Calculated properties

| compound | symmetry | case | lab value | method | remark | result |
|---|---|---|---|---|---|---|
| HfMnIr<sub>2</sub> | Pmmm, No. 47 | neutral antisite Hf on the Ir sublattice (Hf<sub>Ir</sub>) (site 2 of 2), 32-atom cell | - | PBEsol+DMFT | - | largest lasting moment of a d shell in the paramagnet 3.570 μB; largest instantaneous moment of a d shell 3.729 μB |
| NiZnAl<sub>4</sub> | I4<sub>1</sub>/amd, No. 141 | - | - | r²SCAN | - | nearest neighbours (Ni–Al) 2.44 Å; nearest neighbours (Zn–Al) 2.56 Å |
| YIrCu<sub>4</sub> | F-43m, No. 216 | - | - | r²SCAN | - | field gradient Vzz (Y) 0.00 ×10²¹ V/m²; field gradient Vzz (Ir) 0.00 ×10²¹ V/m²; field gradient Vzz (Cu) -0.75 ×10²¹ V/m²; field gradient's asymmetry (Cu) 0.00; quadrupole coupling size (Cu) 4.01 MHz; highest NQR line (Cu) 2.00 MHz |
| Y<sub>6</sub>GaSb<sub>2</sub> | P-62m, No. 189 | - | - | r2SCAN+rVV10 | - | net spin moment (with spin-orbit coupling) 5.90 μB per formula unit |
| Rb<sub>2</sub>CdU<sub>2</sub>Te<sub>6</sub> | C2/m, No. 12 | - | - | r2SCAN+rVV10 shifted to the HSE06 gap | - | refractive index at long wavelengths 2.67; electronic permittivity 7.14; birefringence at long wavelengths 0.707; birefringence at 589 nm 0.900; onset of direct absorption at 1 per μm 1.89 eV; calculated onset above band gap 0.02 eV |
| ZnSnVF6 | P-31c | - | - | r2SCAN+U | - | field gradient Vzz (Zn) 1.10 ×10²¹ V/m²; field gradient's asymmetry (Zn) 0.00; quadrupole coupling size (Zn) 3.23 MHz; highest NQR line (Zn) 0.970 MHz; field gradient Vzz (Sn) -1.52 ×10²¹ V/m²; field gradient's asymmetry (Sn) 0.00 |
| YSbS | P4/nmm, No. 129 | - | - | r²SCAN | - | states at the Fermi level per eV per atom of its element (Y 4d) 0.036; states at the Fermi level per eV per atom of its element (Sb 5s) 0.037; states at the Fermi level per eV per atom of its element (Sb 5p) 0.13; states at the Fermi level per eV per atom of its element (S 3p) 0.008 |
| SrWN<sub>3</sub> | P1, No. 1 | - | - | r²SCAN | - | powder d 52.3 pm/V; largest d with pump and harmonic polarised alike 114 pm/V; Miller ratio 0.217 pm/V |
| ScCoPtAg | Pmmm, No. 47 | - | - | PBEsol | - | volume 14.9 Å³/atom |
| C<sub>10</sub>H<sub>22</sub>N<sub>2</sub>O | C2/c, No. 15 | - | - | r2SCAN+rVV10 | - | electron density of states mass 0.73 m_e; effective density of conduction states at 300 K 1.6e+19 per cm³; distance to the next conduction band 0.30 eV; hole mass 7.4 m_e; hole density of states mass 8.7 m_e; effective density of valence states at 300 K 6.4e+20 per cm³ |
| NiGa in contact with N-terminated diamond (100) | - | - | - | r2SCAN with HSE06 band edges | this method failed its lab check | electron barrier 3.26 eV; hole barrier 2.04 eV |
| hexagonal cadmium selenide | - | +1.12% shear strain between [1-100] and [0001] | unstrained CdSe (P63mc): band gap = 1.8 eV (295 K) | r²SCAN | - | calculated smallest direct gap 1.096 eV |
| Tl (10-10)/Rh<sub>2</sub>O<sub>3</sub> (010) | - | - | - | r2SCAN+rVV10 | - | shortest distance across 2.42 Å; interface dipole -2.26 eV |
| Ba2BiO4 | P1 | interstitial H | - | r2SCAN with HSE06 band edges | further charges may be stable | transition level above valence band (+1/-1) 0.55 eV |
| YAu2Zn3 | P6/mmm | - | - | r²SCAN | - | reflectance (450 nm) 45 %; reflectance (550 nm) 48 %; reflectance (633 nm) 58 %; reflectance (650 nm) 64 % |
| cobaltic sulfate | Pbcn, No. 60 | - | - | r2SCAN+U | - | largest spin moment within a sphere 3.05 μB; best other order less best altermagnet -3.8 meV per magnetic atom |
| La<sub>4</sub>Rh<sub>3</sub>Si | Pmm2, No. 25 | - | - | r²SCAN | - | states at the Fermi level 0.56 per eV per atom |
| cubic rubidium hexabromostannate | - | electron carriers | - | HSE06 + spin-orbit coupling | - | Seebeck coefficient at 300 K (doping 1e+18 per cm³) -352 μV/K; Seebeck coefficient at 300 K (doping 1e+19 per cm³) -168 μV/K; Seebeck coefficient at 300 K (doping 1e+20 per cm³) -48 μV/K |
| YAgAu<sub>2</sub> | Fm-3m, No. 225 | - | - | r²SCAN | - | states at Fermi level with spin-orbit coupling 0.44 per eV per atom |
| RbAl3P6O20 | C2221 | - | - | r²SCAN | - | formation energy -2.68 eV/atom |
| monolayer WSe2 on Ag(100) | - | - | - | r2SCAN+rVV10 with HSE06 band edges | this method failed a lab check: a barrier's change between two contacts, against spectra | electron barrier 0.589 eV; hole barrier 1.16 eV |
| AuCd | Pnma | - | - | PBEsol | - | lowest optical phonon at the zone centre (negative if imaginary) 51.28 cm⁻¹ |
| Ca4ZnFe3Si8O24 | P2 | - | - | r2SCAN+U | - | electrons per atom (filled shells, Zn 3d) 10; band centre from the valence band top (filled shells, Zn 3d) -5.75 eV; electrons per atom (filled shells, Fe 3d) 6.2; band centre from the valence band top (filled shells, Fe 3d) -3.39 eV; electrons per atom (filled shells, Si 3p) 0.9; band centre from the valence band top (filled shells, Si 3p) -6.84 eV |
| La<sub>5</sub>Y<sub>3</sub>O<sub>12</sub> | I2<sub>1</sub>2<sub>1</sub>2<sub>1</sub>, No. 24 | at 600 K | - | r²SCAN | - | lattice thermal conductivity within one 100 nm grain (a) 2.2 W/(m K); lattice thermal conductivity within one 100 nm grain (b) 2.2 W/(m K); lattice thermal conductivity within one 100 nm grain (c) 2.1 W/(m K) |
| Hf2TaVGe2 | Immm | - | - | PBEsol | - | volume 16.9 Å³/atom |
| PtCuAg2 | Pmm2 | - | - | r²SCAN | - | states at the Fermi level per eV per atom of its element (Pt 5d) 0.32; states at the Fermi level per eV per atom of its element (Cu 3d) 0.15; states at the Fermi level per eV per atom of its element (Ag 4d) 0.045 |
| KTaO3/YLu0.25In0.75O3, pseudomorphic on YLu0.25In0.75O3(001) | - | - | - | a dielectric-dependent hybrid + spin-orbit coupling | this method failed a lab check: barrier for electrons | electron barrier from the first layer into the second 1.559 eV |
| Cd<sub>2</sub>GeSiP<sub>4</sub> | I-4, No. 82 | As at the Si position (As<sub>Si</sub>) | - | r2SCAN with HSE06 band edges | - | zero phonon line (hole capture at charge 0) 1.38 eV; relaxation energy (hole capture at charge 0) 0.21 eV; mean phonon energy (hole capture at charge 0) 34 meV; lower bound on the Huang Rhys factor (hole capture at charge 0) 6.3; classical barrier to nonradiative capture (hole capture at charge 0) 1.59 eV; emission peak if radiative (hole capture at charge 0) 1.17 eV |
| SbSiTe3 | R-3, rhombohedral | - | band gap = 0.6 eV (powder, optical absorption edge) | evGW0 | - | calculated band gap 1.27 eV |
| Rb3Ag2CeF9 | P-3m1 | - | - | r²SCAN | - | hole mass (in the ab plane) 20 m_e |
| SrYAgSe<sub>3</sub> | P2<sub>1</sub>/m, No. 11 | - | - | r2SCAN+rVV10 shifted to the HSE06 gap | - | refractive index at long wavelengths 2.53; electronic permittivity 6.42; refractive index at 589 nm 2.77; birefringence at long wavelengths 0.021; birefringence at 589 nm 0.100; onset of direct absorption at 1 per μm 2.32 eV |
| C<sub>10</sub>H<sub>8</sub>I<sub>3</sub>InO<sub>2</sub> | P-1, No. 2 | - | - | r2SCAN+rVV10 | - | electrons per atom (filled shells, C 2p) 2.7; band centre from the valence band top (filled shells, C 2p) -5.20 eV; electrons per atom (filled shells, O 2p) 3.8; band centre from the valence band top (filled shells, O 2p) -5.91 eV; electrons per atom (filled shells, I 5p) 5.4; band centre from the valence band top (filled shells, I 5p) -0.82 eV |